crystal, symmetry, system, method, calculated band gap [eV], lab value
cubic BaTe, "Fm-3m, #225", using the PbTe cell parameters, PBE0, 1.79, -
tetragonal Rb2PtCl4, "P4/mmm, #123", -, G0W0 with spin-orbit coupling, 4.52, -
tetragonal CeVO4, "I41/a, #88", -, r2SCAN, 0.31, "CeVO4 (I41/amd): band gap = 1.8 eV (powder, diffuse reflectance)"
tetragonal Pb3IF5, "P4/nmm, #129", -, DD-r2SCANH with spin-orbit coupling, 3.69, -
monoclinic Ba5Sb2Te5F6, "Pm, #6", -, rev-vdW-DF2, 0.18, -
tetragonal Li4SiO4, "I-42m, #121", -, HSE06, 7.26, -
InBN2, P-4m2, "+1% biaxial strain in the (001) plane, other dimensions held", GW (G0W0 from PBEsol), 1.58, -
Tl2MgO4, Fd-3m, -, HSE06, 1.70, -
orthorhombic K2PdAs2, "Cmcm, #63", -, HSE06, 1.53, -
tetragonal ThUAs2, "P4/mmm, #123", -, r2SCAN, 0.00, -
half-Heusler TiCoSb, "F-43m, #216", -, optB88-vdW, 1.07, -
rock-salt PbS, -, under biaxial strain of +1.2% in the (001) plane, B3LYP, 1.53, "unstrained PbS (NaCl type, Fm-3m): band gap = 0.42 eV"
trigonal BAlP2, "P3m1, #156", -, GW (G0W0 from PBE), 1.08, -
ZrTiSb2, P21, -, r2SCAN, 0.00, -
tetragonal K2ZnGeS4, "I-4, #82", -, HSE06, 3.63, -
monoclinic AgBrCl, "C2/m, #12", -, HSE06, 1.93, -
anatase-type SnO2, "I41/amd, #141", "(100) surface plane, 8.0 Å thick layer", HSE06@PBE, 3.30, "bulk SnO2 (rutile, P42/mnm): band gap = 3.7 eV"
orthorhombic Sb2Se3, "Pnma, #62", "2D sheet, 2 ML", r2SCAN+D3(BJ)-ATM, 0.96, bulk Sb2Se3 (Pnma): band gap = 1.2 eV (300 K)
cubic GaAs, -, under biaxial strain of -3% in the (001) plane, HSE06, 1.55, "unstrained GaAs (zincblende, F-43m): band gap = 1.4 eV"
Cs2ScGaCl6, Fm-3m, -, HSE06, 3.82, -
alpha-MgH2, "P42/mnm, #136", -, HSE06@PBE, 4.76, -
PbBrCl3, P21/m, -, DD-RSH-CAM with spin-orbit coupling, 3.85, -
AcCl3, P63/m, -, r2SCAN, 5.62, -
antifluorite Li2S, Fm-3m, -, GW (G0W0 from PBE), 5.11, -
tetragonal Ga2AlN3, "I-4m2, #119", using the In2AlN3 cell parameters, HSE06@PBE, 2.09, "Ga2AlN3 (alloy, P63mc): band gap = 4.09 eV (film, photoluminescence peak)"
Ca2NiSe, Cmcm, -, r2SCAN, 0.00, -
face-centered cubic Pt, -, 2.5 GPa, r2SCAN, 0.00, "Pt (Fm-3m) at ambient pressure: band gap = 0 eV (a metal, no gap)"
tetragonal Rb2TeBr2Cl4, "I4/m, #87", -, HSE06, 2.84, -
tetragonal LiPd4H5, "I4/m, #87", -, r2SCAN, 0.00, -
monoclinic CaMnSi2O6, "C2, #5", -, r2SCAN, 3.03, -
monoclinic Ca2AgBiS4, "P21/m, #11", -, HSE06, 1.92, -
monoclinic CaSnSiO5, "C2/c, #15", -, HSE06, 5.35, -